Experimental results

C33H20 (I-4, Z = 2, 293 K, diffraction) by measurement -> volume of the conventional unit cell 1208 Å³, or 11.39 Å³ per atom
Ca3Al2Ge3O12 (garnet, Ia-3d, 160 atoms per cell, X-ray powder diffraction) by measurement -> volume of the conventional unit cell 1776 Å³, or 11.10 Å³ per atom
NH6ZnC3PO5 (P21/c, Z = 4, 293 K, diffraction) by measurement -> volume of the conventional unit cell 670.9 Å³, or 9.87 Å³ per atom
Cs2Cu2Sb2Se5 (P-1, 22 atoms per cell, diffraction) by measurement -> volume of the conventional unit cell 669.2 Å³, or 30.42 Å³ per atom
TlReO4 (β, H0_4 type, I41/a, 24 atoms per cell, 400 K) by measurement -> volume of the conventional unit cell 444.8 Å³, or 18.53 Å³ per atom
Ce3Al (α, A3, P63/mmc, Z = 2) by measurement -> volume of the conventional unit cell 235.1 Å³, or 29.39 Å³ per atom
Mg (hcp, P63/mmc, 2 atoms per cell, powder, 300 K, X-ray diffraction) by measurement -> volume of the conventional unit cell 46.47 Å³, or 23.24 Å³ per atom
MnTe (P63/mmc, Z = 2, 298 K, synchrotron powder XRD) by measurement -> volume of the conventional unit cell 99.85 Å³, or 24.96 Å³ per atom
Mg3Si2O5(OH)4 (lizardite, P31m, Z = 1) by measurement -> volume of the conventional unit cell 178.3 Å³, or 9.90 Å³ per atom
BaCrO3 (12R, R-3m, hexagonal axes, 60 atoms per cell) by measurement -> volume of the conventional unit cell 770.5 Å³, or 12.84 Å³ per atom
Mn3Sn2 (Pnma, 20 atoms per cell, X-ray powder diffraction) by measurement -> volume of the conventional unit cell 356.6 Å³, or 17.83 Å³ per atom
Ga4Sr (BaAl4 type, I4/mmm, Z = 2) by measurement -> volume of the conventional unit cell 210.2 Å³, or 21.02 Å³ per atom